Calculated properties

Experiment gives undoped AgAlS2 (chalcopyrite, I-42d) a band gap of 3.13 eV. At the DFT-HSE06 level, the point defect Sn_Ag in chalcopyrite silver aluminum sulfide (site fraction 1/8) (remark: doubtful) shows a computed maximum bandgap in the neighbourhood of the Fermi energy of 1.583 eV, a net μ_spin per cell of 0.250 μB and a max. atomic spin moment ms of 0.074 μB.
At the TASK level, Ge2Bi2Te5 (R3m) shows a computed maximum bandgap in the neighbourhood of the Fermi energy of 0.493 eV and a computed energy separation between the highest filled and lowest empty states of 0.493 eV.
At the DFT-HSE06 level, the point defect P_Ga⁰ (site 2 of 5) in InGa5P5As (Cm) (calculated in a cell of 36 atoms) shows a computed maximum bandgap in the neighbourhood of the Fermi energy of 0.342 eV and a computed energy separation between the highest filled and lowest empty states of 0.104 eV.
According to DFT-r2SCAN, GeSi7 (R3m) has a computed maximum bandgap in the neighbourhood of the Fermi energy of 0.723 eV and a computed energy separation between the highest filled and lowest empty states of 0.723 eV.
At the DFT-HSE06 level, the point defect Cd_Mg⁰ in ordered Mg0.5Cd0.5S (Pmc2_1) (calculated in a cell of 32 atoms) shows a computed maximum bandgap in the neighbourhood of the Fermi energy of 3.135 eV and a computed energy separation between the highest filled and lowest empty states of 3.135 eV.
At the SCAN level, Na2Al2SSe3 (C2) shows a computed maximum bandgap in the neighbourhood of the Fermi energy of 3.490 eV and a computed energy separation between the highest filled and lowest empty states of 3.490 eV.
When undoped BiTaO4 (P-1) is measured, the band gap is 2.77 eV (powder, UV-visible diffuse reflectance). At the GW (G0W0@r2SCAN) level, the point defect Ga_Bi in bismuth tantalate (Pnc2) (site fraction 1/4) shows a computed maximum bandgap in the neighbourhood of the Fermi energy of 4.466 eV and a computed energy separation between the highest filled and lowest empty states of 4.466 eV.
According to N12-SX, Gd substituting for La in BaLaNO (R3m) (1 in 7) has a computed maximum bandgap in the neighbourhood of the Fermi energy of 1.916 eV, a computed energy separation between the highest filled and lowest empty states of 1.916 eV, a net μ_spin per cell of 7 μB and a max. atomic spin moment ms of 6.844 μB.
According to DD-PBE0, BaSr2Mn2Si4O14 (C2) has a computed maximum bandgap in the neighbourhood of the Fermi energy of 4.684 eV, a computed energy separation between the highest filled and lowest empty states of 4.684 eV and a max. atomic spin moment ms of 3.493 μB.
At the DFT (LDA) level, the point defect Ag_Cd in BaCaCdSb2 (Cmc2_1) (site fraction 1/6) shows a computed maximum bandgap in the neighbourhood of the Fermi energy of 0.232 eV and a computed energy separation between the highest filled and lowest empty states of 0.000 eV.
According to GW (G0W0@r2SCAN), Pb7SnS6Se2 (P2/m) has a computed maximum bandgap in the neighbourhood of the Fermi energy of 0.413 eV and a computed energy separation between the highest filled and lowest empty states of 0.413 eV.
As measured, Si (Cmcm) has a band gap of 1.3 eV (Si24, orthorhombic, direct, approximate value). According to GW (G0W0@PBEsol), open-framework silicon (Si24) has a computed maximum bandgap in the neighbourhood of the Fermi energy of 0.793 eV and a computed energy separation between the highest filled and lowest empty states of 0.793 eV.
At the GW (G0W0@r2SCAN) level, In2Si2O7 (C2/m) shows a computed maximum bandgap in the neighbourhood of the Fermi energy of 5.253 eV and a computed energy separation between the highest filled and lowest empty states of 5.253 eV.
In experiments on RbLaS2 (R-3m), the band gap is 3.84 eV (doped, band edge in photoluminescence excitation). According to DFT (LDA), the point defect V_La⁰ in RbLaS2 (R-3m) (calculated in a cell of 28 atoms) has a computed maximum bandgap in the neighbourhood of the Fermi energy of 2.532 eV and a computed energy separation between the highest filled and lowest empty states of 0.000 eV.
As measured, PtS (tetragonal, B17, P42/mmc) has a band gap of 0.64 eV (polycrystal, thermal gap, p-type). According to optB88-vdW, Na substituting for Pt in PtS (P42/mmc) (1 in 16) has a computed maximum bandgap in the neighbourhood of the Fermi energy of 0.370 eV and a computed energy separation between the highest filled and lowest empty states of 0.000 eV.
According to r2SCAN+D3(BJ), the point defect Lu_Y⁰ (site 1 of 2) in La3Y2LuO9 (P3m1) (calculated in a cell of 30 atoms) has a computed maximum bandgap in the neighbourhood of the Fermi energy of 2.205 eV and a computed energy separation between the highest filled and lowest empty states of 2.205 eV.